Computed values

Within LDA, Ag2PdCa3 in #123 is found to have a cell volume per atom of 21.9 Å3/atom. Sn2NpCl8 in #12 was studied in r²SCAN+rVV10, where its cell volume per atom equals 29.0 Å3/atom. Within MACE-MPA-0 (machine-learned potential), Al3Gd2LaTe6 in #1 is found to have a cell volume per atom of 28.3 Å3/atom. Within r2SCAN, Al3Mn in #136 is found to have a cell volume per atom of 16.2 Å3/atom. Within HISS, cubic BAs in #216 (-1.5% uniaxial strain along [001]) is found to have a cell volume per atom of 13.3 Å3/atom. Experiment gives unstrained BAs (F-43m) a volume of 13.63 Å³/atom (diffraction). Within r²SCAN+U, BaCo3(P2O7)2 in P21/c is found to have a cell volume per atom of 12.1 Å3/atom. Experimentally, it has a volume of 11.99 Å³/atom (293 K, diffraction). Within r2SCAN, CuCoZr4As2 in #6 is found to have a cell volume per atom of 17.9 Å3/atom. Within HSEsol, ZnGe4Te5 in #156 is found to have a cell volume per atom of 26.8 Å3/atom. Within LDA, AlCuGe in #216 is found to have a cell volume per atom of 16.0 Å3/atom. Cd2NpI8 in C2/m was studied in r²SCAN+rVV10, where its cell volume per atom equals 41.9 Å3/atom. Within PET-MAD-S 1.6 (machine-learned potential), ZnCuIrSr in #160 (-0.5% uniaxial strain along [1-100]) is found to have a cell volume per atom of 21.1 Å3/atom. Within r2SCAN, Au2Cu8Ge in #12 is found to have a cell volume per atom of 13.6 Å3/atom.